Reported measurements

- NbO (NaCl type with ordered vacancies, Pm-3m, Z = 3, at 1:1 composition, vacancies on both sublattices): volume of the unit cell (experimental) 74.09 Å³
- K2HgC4N4 (Fd-3m, 88 atoms per cell, diffraction): volume of the unit cell (experimental) 2078 Å³
- ErAl3B4O12 (R32, hexagonal axes, Z = 3, 296 K, diffraction): volume of the unit cell (experimental) 539.1 Å³
- YNi2Ga3 (P6/mmm, 18 atoms per cell, polycrystal, X-ray powder diffraction): volume of the unit cell (experimental) 276.5 Å³
- Cu3As (domeykite (α), cubic, I-43d, Z = 16): volume of the unit cell (experimental) 884.7 Å³
- TeO2 (P42/mnm, Z = 2, diffraction): volume of the unit cell (experimental) 87.01 Å³
- K2IrCl6 (Fm-3m, 36 atoms per cell, single crystal, 200 K, single-crystal X-ray diffraction): volume of the unit cell (experimental) 919.6 Å³
- Zn3Mo2O9 (P21/m, Z = 2, diffraction): volume of the unit cell (experimental) 411.1 Å³
- SrCo2Ge2 (I4/mmm, 10 atoms per cell): volume of the unit cell (experimental) 177.3 Å³
- YSe2 (P4/nmm, 6 atoms per cell, single crystal, single-crystal X-ray diffraction): volume of the unit cell (experimental) 133.2 Å³
- KCuO2 (Cmcm, 16 atoms per cell, diffraction): volume of the unit cell (experimental) 277.3 Å³
- LiTaGeO5 (P21/c, Z = 4, 173 K, diffraction): volume of the unit cell (experimental) 399.9 Å³